Pt4RhV5 in No. 123 was studied in r2SCAN meta-GGA (remark: metallic, and in good metals electrons carry most of the heat), where its Pugh's ratio B/G equals 1.74, its compressional wave velocity equals 5.42 km s⁻¹, its shear wave velocity equals 3.09 km s⁻¹, its average elastic wave velocity v_m equals 3.44 km s⁻¹, its characteristic Debye temperature Θ equals 424 K and its κ_min equals 1.1 W m-1 K-1. NiSb2Sc6 in No. 189 was studied in r2SCAN meta-GGA (remark: metallic, and in good metals electrons carry most of the heat), where its Pugh's ratio B/G equals 1.68, its compressional wave velocity equals 5.42 km s⁻¹, its shear wave velocity equals 3.12 km s⁻¹, its average elastic wave velocity v_m equals 3.47 km s⁻¹, its characteristic Debye temperature Θ equals 369 K and its κ_min equals 0.83 W m-1 K-1. Within r2SCAN+U, FeMnO6Ti2 in No. 1 is found to have a Pugh's ratio B/G of 2.60, a compressional wave velocity of 7.63 km s⁻¹, a shear wave velocity of 3.85 km s⁻¹, an average elastic wave velocity v_m of 4.31 km s⁻¹, a characteristic Debye temperature Θ of 581 K and a κ_min of 1.7 W m-1 K-1. Within r2SCAN+rVV10, As5GeLa6 in No. 12 (remark: metallic, and in good metals electrons carry most of the heat) is found to have a Pugh's ratio B/G of 1.97, a compressional wave velocity of 4.39 km s⁻¹, a shear wave velocity of 2.42 km s⁻¹, an average elastic wave velocity v_m of 2.69 km s⁻¹, a characteristic Debye temperature Θ of 259 K and a κ_min of 0.54 W m-1 K-1. Bi4Ti3O12 (BIT) in No. 7 was studied in r2SCAN meta-GGA, where its Pugh's ratio B/G equals 1.57, its compressional wave velocity equals 4.42 km s⁻¹, its shear wave velocity equals 2.60 km s⁻¹, its average elastic wave velocity v_m equals 2.88 km s⁻¹, its characteristic Debye temperature Θ equals 365 K and its κ_min equals 0.97 W m-1 K-1. Y8Si3PS4 in R-3m was studied in r2SCAN meta-GGA (remark: metallic, and in good metals electrons carry most of the heat), where its Pugh's ratio B/G equals 1.46, its compressional wave velocity equals 5.94 km s⁻¹, its shear wave velocity equals 3.55 km s⁻¹, its average elastic wave velocity v_m equals 3.93 km s⁻¹, its characteristic Debye temperature Θ equals 411 K and its κ_min equals 0.89 W m-1 K-1. ZrNb2Al2 in P4/mbm was studied in r2SCAN meta-GGA (remark: metallic, and in good metals electrons carry most of the heat), where its Pugh's ratio B/G equals 1.49, its compressional wave velocity equals 6.72 km s⁻¹, its shear wave velocity equals 4.00 km s⁻¹, its average elastic wave velocity v_m equals 4.43 km s⁻¹, its characteristic Debye temperature Θ equals 502 K and its κ_min equals 1.2 W m-1 K-1. Within r2SCAN meta-GGA, AlTaO4 (aluminum orthotantalate) in No. 14 is found to have a Pugh's ratio B/G of 1.83, a compressional wave velocity of 7.48 km s⁻¹, a shear wave velocity of 4.21 km s⁻¹, an average elastic wave velocity v_m of 4.68 km s⁻¹, a characteristic Debye temperature Θ of 640 K and a κ_min of 1.9 W m-1 K-1. CuPt3Sn in No. 15 was studied in r2SCAN meta-GGA (remark: metallic, and in good metals electrons carry most of the heat), where its Pugh's ratio B/G equals 3.93, its compressional wave velocity equals 4.07 km s⁻¹, its shear wave velocity equals 1.77 km s⁻¹, its average elastic wave velocity v_m equals 2.00 km s⁻¹, its characteristic Debye temperature Θ equals 239 K and its κ_min equals 0.68 W m-1 K-1. GdCuPb in P63/mmc was studied in r2SCAN meta-GGA (remark: metallic, and in good metals electrons carry most of the heat), where its Pugh's ratio B/G equals 1.66, its compressional wave velocity equals 3.57 km s⁻¹, its shear wave velocity equals 2.06 km s⁻¹, its average elastic wave velocity v_m equals 2.29 km s⁻¹, its characteristic Debye temperature Θ equals 239 K and its κ_min equals 0.53 W m-1 K-1. Ba2NpO6Rb3 in No. 12 was studied in r2SCAN meta-GGA, where its Pugh's ratio B/G equals 2.06, its compressional wave velocity equals 4.00 km s⁻¹, its shear wave velocity equals 2.17 km s⁻¹, its average elastic wave velocity v_m equals 2.42 km s⁻¹, its characteristic Debye temperature Θ equals 264 K and its κ_min equals 0.62 W m-1 K-1. Within r2SCAN+rVV10, As4Se7Sn in No. 164 is found to have a Pugh's ratio B/G of 1.58, a compressional wave velocity of 3.65 km s⁻¹, a shear wave velocity of 2.14 km s⁻¹, an average elastic wave velocity v_m of 2.37 km s⁻¹, a characteristic Debye temperature Θ of 246 K and a κ_min of 0.54 W m-1 K-1. PdTe2 (palladium ditelluride) in No. 36 was studied in r2SCAN+rVV10 (remark: metallic, and in good metals electrons carry most of the heat), where its Pugh's ratio B/G equals 3.50, its compressional wave velocity equals 2.94 km s⁻¹, its shear wave velocity equals 1.34 km s⁻¹, its average elastic wave velocity v_m equals 1.51 km s⁻¹, its characteristic Debye temperature Θ equals 152 K and its κ_min equals 0.36 W m-1 K-1. When PdTe2 (trigonal CdI2 type, P-3m1) is measured, the Debye temperature is 202 K (single crystal, calorimetric, thermal relaxation calorimetry). Within r2SCAN meta-GGA, BCMn2Sc in No. 63 (remark: metallic, and in good metals electrons carry most of the heat) is found to have a Pugh's ratio B/G of 1.55, a compressional wave velocity of 7.65 km s⁻¹, a shear wave velocity of 4.51 km s⁻¹, an average elastic wave velocity v_m of 4.99 km s⁻¹, a characteristic Debye temperature Θ of 671 K and a κ_min of 1.9 W m-1 K-1. CaIrO3-type CoF3Na was studied in r2SCAN+U, where its Pugh's ratio B/G equals 2.35, its compressional wave velocity equals 5.25 km s⁻¹, its shear wave velocity equals 2.74 km s⁻¹, its average elastic wave velocity v_m equals 3.06 km s⁻¹, its characteristic Debye temperature Θ equals 405 K and its κ_min equals 1.2 W m-1 K-1. CsCOF3 (cesium trifluoromethanolate) in No. 14 was studied in r2SCAN meta-GGA, where its Pugh's ratio B/G equals 3.38, its compressional wave velocity equals 2.54 km s⁻¹, its shear wave velocity equals 1.17 km s⁻¹, its average elastic wave velocity v_m equals 1.32 km s⁻¹, its characteristic Debye temperature Θ equals 149 K and its κ_min equals 0.39 W m-1 K-1. Al9Ca3Mg2 in No. 71 was studied in r2SCAN meta-GGA (remark: metallic, and in good metals electrons carry most of the heat), where its Pugh's ratio B/G equals 1.70, its compressional wave velocity equals 6.60 km s⁻¹, its shear wave velocity equals 3.79 km s⁻¹, its average elastic wave velocity v_m equals 4.21 km s⁻¹, its characteristic Debye temperature Θ equals 453 K and its κ_min equals 1.0 W m-1 K-1. HfLaNi2Si2 in No. 164 was studied in r2SCAN meta-GGA (remark: metallic, and in good metals electrons carry most of the heat), where its Pugh's ratio B/G equals 1.77, its compressional wave velocity equals 5.32 km s⁻¹, its shear wave velocity equals 3.02 km s⁻¹, its average elastic wave velocity v_m equals 3.36 km s⁻¹, its characteristic Debye temperature Θ equals 384 K and its κ_min equals 0.93 W m-1 K-1. CuLa2O10Ti3 in No. 119 was studied in r2SCAN meta-GGA, where its Pugh's ratio B/G equals 1.93, its compressional wave velocity equals 6.67 km s⁻¹, its shear wave velocity equals 3.69 km s⁻¹, its average elastic wave velocity v_m equals 4.11 km s⁻¹, its characteristic Debye temperature Θ equals 535 K and its κ_min equals 1.5 W m-1 K-1. Within r2SCAN meta-GGA, CuSSe2SrY in No. 63 is found to have a Pugh's ratio B/G of 1.77, a compressional wave velocity of 4.45 km s⁻¹, a shear wave velocity of 2.53 km s⁻¹, an average elastic wave velocity v_m of 2.81 km s⁻¹, a characteristic Debye temperature Θ of 293 K and a κ_min of 0.65 W m-1 K-1. NaO5V2 in No. 31 was studied in r2SCAN+U, where its Pugh's ratio B/G equals 1.52, its compressional wave velocity equals 5.54 km s⁻¹, its shear wave velocity equals 3.28 km s⁻¹, its average elastic wave velocity v_m equals 3.63 km s⁻¹, its characteristic Debye temperature Θ equals 469 K and its κ_min equals 1.3 W m-1 K-1. Within r2SCAN meta-GGA, CaNi4Ge6 in I-42m (remark: metallic, and in good metals electrons carry most of the heat) is found to have a Pugh's ratio B/G of 2.49, a compressional wave velocity of 5.02 km s⁻¹, a shear wave velocity of 2.57 km s⁻¹, an average elastic wave velocity v_m of 2.87 km s⁻¹, a characteristic Debye temperature Θ of 342 K and a κ_min of 0.90 W m-1 K-1. Within r2SCAN meta-GGA, Al8Rh4Zr3 in No. 225 (remark: metallic, and in good metals electrons carry most of the heat) is found to have a Pugh's ratio B/G of 1.64, a compressional wave velocity of 6.77 km s⁻¹, a shear wave velocity of 3.92 km s⁻¹, an average elastic wave velocity v_m of 4.35 km s⁻¹, a characteristic Debye temperature Θ of 517 K and a κ_min of 1.3 W m-1 K-1. Cu8Ir in No. 139 was studied in r2SCAN meta-GGA (remark: metallic, and in good metals electrons carry most of the heat), where its Pugh's ratio B/G equals 3.15, its compressional wave velocity equals 4.86 km s⁻¹, its shear wave velocity equals 2.29 km s⁻¹, its average elastic wave velocity v_m equals 2.58 km s⁻¹, its characteristic Debye temperature Θ equals 337 K and its κ_min equals 1.0 W m-1 K-1. Cu2Ge2LaSc in No. 164 was studied in r2SCAN meta-GGA (remark: metallic, and in good metals electrons carry most of the heat), where its Pugh's ratio B/G equals 1.60, its compressional wave velocity equals 5.15 km s⁻¹, its shear wave velocity equals 3.01 km s⁻¹, its average elastic wave velocity v_m equals 3.33 km s⁻¹, its characteristic Debye temperature Θ equals 372 K and its κ_min equals 0.87 W m-1 K-1. B2Cu5Pt5 in No. 216 was studied in r2SCAN meta-GGA (remark: metallic, and in good metals electrons carry most of the heat), where its Pugh's ratio B/G equals 4.38, its compressional wave velocity equals 4.43 km s⁻¹, its shear wave velocity equals 1.86 km s⁻¹, its average elastic wave velocity v_m equals 2.10 km s⁻¹, its characteristic Debye temperature Θ equals 270 K and its κ_min equals 0.85 W m-1 K-1. Within r2SCAN+rVV10, STe in No. 1 is found to have a Pugh's ratio B/G of 1.80, a compressional wave velocity of 2.79 km s⁻¹, a shear wave velocity of 1.57 km s⁻¹, an average elastic wave velocity v_m of 1.75 km s⁻¹, a characteristic Debye temperature Θ of 170 K and a κ_min of 0.35 W m-1 K-1. Within r2SCAN+U, F6MnZn in No. 148 is found to have a Pugh's ratio B/G of 1.07, a compressional wave velocity of 4.43 km s⁻¹, a shear wave velocity of 2.86 km s⁻¹, an average elastic wave velocity v_m of 3.14 km s⁻¹, a characteristic Debye temperature Θ of 412 K and a κ_min of 1.1 W m-1 K-1. AlNiRuSc in No. 47 was studied in r2SCAN meta-GGA (remark: metallic, and in good metals electrons carry most of the heat), where its Pugh's ratio B/G equals 1.91, its compressional wave velocity equals 6.40 km s⁻¹, its shear wave velocity equals 3.56 km s⁻¹, its average elastic wave velocity v_m equals 3.96 km s⁻¹, its characteristic Debye temperature Θ equals 488 K and its κ_min equals 1.3 W m-1 K-1. As6Hf4O24Sr in No. 148 was studied in r2SCAN meta-GGA, where its Pugh's ratio B/G equals 1.30, its compressional wave velocity equals 4.58 km s⁻¹, its shear wave velocity equals 2.82 km s⁻¹, its average elastic wave velocity v_m equals 3.11 km s⁻¹, its characteristic Debye temperature Θ equals 370 K and its κ_min equals 0.90 W m-1 K-1. MnO6PtSn in No. 102 was studied in r2SCAN+U, where its Pugh's ratio B/G equals 2.93, its compressional wave velocity equals 6.47 km s⁻¹, its shear wave velocity equals 3.14 km s⁻¹, its average elastic wave velocity v_m equals 3.53 km s⁻¹, its characteristic Debye temperature Θ equals 475 K and its κ_min equals 1.5 W m-1 K-1. Within r2SCAN meta-GGA, Mo5VW2 in No. 139 (remark: metallic, and in good metals electrons carry most of the heat) is found to have a Pugh's ratio B/G of 2.15, a compressional wave velocity of 6.09 km s⁻¹, a shear wave velocity of 3.26 km s⁻¹, an average elastic wave velocity v_m of 3.64 km s⁻¹, a characteristic Debye temperature Θ of 436 K and a κ_min of 1.1 W m-1 K-1.